* Ce3Sc4O12 [R3]: HSE06 theoretical lowest direct bandgap 3.88 eV
* Rb2CaSnPo4 [I-42m]: r2SCAN+rVV10 theoretical lowest direct bandgap 1.10 eV
* LiCu3HfTe4 [P-43m]: HSE06 theoretical lowest direct bandgap 2.62 eV
* Na2NiSe2 [Cmc2_1]: HSE06 theoretical lowest direct bandgap 2.46 eV
* Ba2MgTeO6 [Fm-3m]: HSE06 theoretical lowest direct bandgap 3.94 eV
* K2PtO [P4/mmm]: HSE06 theoretical lowest direct bandgap 2.02 eV, mass density 3.78 g/cc
* Hg2Ge2O5 [C2]: HSE06 theoretical lowest direct bandgap 4.35 eV, mass density 5.89 g/cc, E_hull (compound itself excluded from the hull) 8 meV atom⁻¹
* LiNiF4 [C2/m]: r2SCAN+U theoretical lowest direct bandgap 1.66 eV
* FrRbV2F6 [Fm-3m]: r2SCAN+U theoretical lowest direct bandgap 3.67 eV
* LiZn4N3 [Imm2]: HSE06 theoretical lowest direct bandgap 0.60 eV
* CaCd2As2 [P-3m1]: HSEsol theoretical lowest direct bandgap 0.97 eV, mass density 5.86 g/cc, E_hull (compound itself excluded from the hull) -88 meV atom⁻¹; vs expt.: density 5.74 g/cm³ (CaAl2Si2 type, X-ray density, X-ray diffraction)
* KSbCl2F2 [P2_1/m]: HSE06 theoretical lowest direct bandgap 5.02 eV
* In2Te3 (diindium tritelluride) [Cc]: HSE06 theoretical lowest direct bandgap 1.31 eV; vs expt.: In2Te3 (F-43m): smallest direct gap 1.14 eV (298 K)
* Zn2H3(BF4) [C2]: HSE06+D3 theoretical lowest direct bandgap 5.42 eV, mass density 2.95 g/cc, E_hull (compound itself excluded from the hull) 59 meV atom⁻¹
* TeO2 (tellurium dioxide) [P2_12_12_1]: HSE06 theoretical lowest direct bandgap 4.44 eV, theoretical energy gap including spin-orbit interaction 4.13 eV; vs expt.: TeO2 (alpha-TeO2 (paratellurite), P41212): smallest direct gap 3.79 eV (powder, diffuse reflectance spectroscopy); TeO2 (amorphous): optical gap 3.79 eV (UV optical absorption)
* CsGa2I7 [C2]: r2SCAN+rVV10 theoretical lowest direct bandgap 3.01 eV
* RbLiWO4 [I-4]: HSE06 theoretical lowest direct bandgap 6.37 eV, mass density 4.20 g/cc, E_hull (compound itself excluded from the hull) -23 meV atom⁻¹
* RuBrCl7 [P-1]: r2SCAN+rVV10 theoretical lowest direct bandgap 0.80 eV
* BaPb2F6 [P-62m]: PBE0 theoretical lowest direct bandgap 5.51 eV, mass density 7.42 g/cc, E_hull (compound itself excluded from the hull) 50 meV atom⁻¹
* Cs2LiYBi2 [Ibam]: HSE06 theoretical lowest direct bandgap 1.47 eV
* Na2FeGeS4 [I-42m]: HSE06 theoretical lowest direct bandgap 2.88 eV
* ordered WSe1.5S0.5 [P2_1/m]: HSE06 theoretical lowest direct bandgap 1.79 eV
* Rb2Ga4O7 [P-1]: r²SCAN theoretical lowest direct bandgap 3.39 eV
* K2NaBP2 [Immm]: r²SCAN theoretical lowest direct bandgap 1.73 eV